First-principles data

With DFT-r2SCAN, we obtain for 2H-LiNbS₂ a volume of 15.8 Å³/atom. As measured, LiNbS2 (P63/mmc) has a volume of 15.49 Å³/atom (diffraction).
Calculations on MgSiPAs [I212121] with PET-MAD-S 1.6 (machine-learned potential) yield a volume of 22.2 Å³/atom.
With DFT-PBEsol, we obtain for orthorhombic MnAlSn intermetallic [Pnma, no. 62] (+1.6% biaxial strain in the (001) plane) a volume of 15.4 Å³/atom.
Calculations on trigonal K₂SeO₃ [P3̄m1, no. 164] with r²SCAN+D3(BJ) yield a volume of 18.6 Å³/atom.
With DFT-r2SCAN, we obtain for a chemically disordered alloy of GaₓAs₁₋ₓP (x = 0.633) [F4̄3m, no. 216] (remark: The cell didn't keep the structure that is given, since its atoms moved up to 0.9 Å from their sites and it was strained by 7%, so its values are those of a distorted form) a volume of 21.2 Å³/atom.
Calculations on Y3Se [R-3m] with r²SCAN+rVV10 yield a volume of 29.7 Å³/atom.
With r²SCAN+rVV10, we obtain for K2CuNbS4 [Fddd] a volume of 25.6 Å³/atom. Experiment gives it a volume of 26.50 Å³/atom (diffraction).
Calculations on monoclinic cesium silver cadmium sulfide CsAgCdS₂ [P2/c, no. 13] with DFT-PBEsol (remark: doubtful: it relaxed to a cell whose proportions differ from the given one's by over 8%) yield a volume of 27.3 Å³/atom.
Calculations on tetragonal ordered CoMoSi₁.₅Ge₀.₅ [P4mm, no. 99] with BEEF-vdW yield a volume of 12.8 Å³/atom.
With SevenNet-0 (machine-learned potential), we obtain for SrAg2AlSe4 [I222] a volume of 25.9 Å³/atom.
Calculations on orthorhombic K₂Mg₃SiAs₄ [C222, no. 21] with r²SCAN+rVV10 yield a volume of 25.5 Å³/atom.
With DFT-r2SCAN, we obtain for Pr2Co2Al [C2/c] a volume of 20.7 Å³/atom. In experiments on it, the volume is 20.27 Å³/atom (diffraction).
Calculations on orthorhombic NiPt₄Ga intermetallic [Cmmm, no. 65] with DFT-r2SCAN yield a volume of 14.3 Å³/atom.
Calculations on monoclinic lead cadmium neptunium oxide Pb₂CdNpO₆ [P2₁/c, no. 14] with DFT-r2SCAN yield a volume of 15.2 Å³/atom.
With DFT-r2SCAN, we obtain for Ba6NiAg3 [P21/c] a volume of 41.9 Å³/atom.
Calculations on cubic copper antimonide Cu₃Sb [Pm3̄m, no. 221] with MS-PBEl yield a volume of 14.3 Å³/atom.